When AuRh2Se4 (Fd-3m) is calculated with DFT (r2SCAN), the closest Rh–Se contact distance is 2.49 Å and the closest Au–Se contact distance is 2.54 Å.
We ran DFT (r2SCAN) on tetragonal GaBiSr2O6 (I4/m) and found that its Ga 4p electron count per atom (filled states) is 0.7, its DOS-weighted average of E − E_VBM over occupied Ga 4p states is -3.41 eV, its O 2p electron count per atom (filled states) is 5.1 and its DOS-weighted average of E − E_VBM over occupied O 2p states is -1.64 eV.
We ran GAM on monoclinic NiMnY2O6 (C2/m) and found that its calculated maximum gap around the Fermi energy is 0.437 eV and its calculated energy of the lowest unoccupied state relative to the highest occupied state is 0.437 eV. Experimentally, NiMnY2O6 (monoclinic B-site ordered double perovskite, P21/c) has a band gap of 1.68 eV (ceramic, UV-visible absorption).
When monoclinic ordered MgBr0.5I1.5 (Pm) (uniaxial [010] strain of +3%) is calculated with HSE06+D3, the lowest optical phonon frequency at Γ (imaginary shown as negative) is 61.27 1/cm.
When monoclinic GaAgTe2 (010) (P21/c) (12.2 Å slab) is calculated with HISS, the calculated bandgap is 2.21 eV. Experimentally, bulk GaAgTe2 (chalcopyrite, I-42d) has a band gap of 1.32 eV (298 K, direct).
When monoclinic MnCuCaTe3 (P21/m) is calculated with r²SCAN+rVV10, the density of electronic states at ε_F is 0.38 per eV per atom.
When L11 CuPt (R-3m) is calculated with PBEsol with spin–orbit coupling, the ρ(300 K) is 4.2 μΩ cm.
We ran DFT (r2SCAN) on cubic InNiCoMn (F-43m) and found that its magnetization M is 1.31 μB per atom.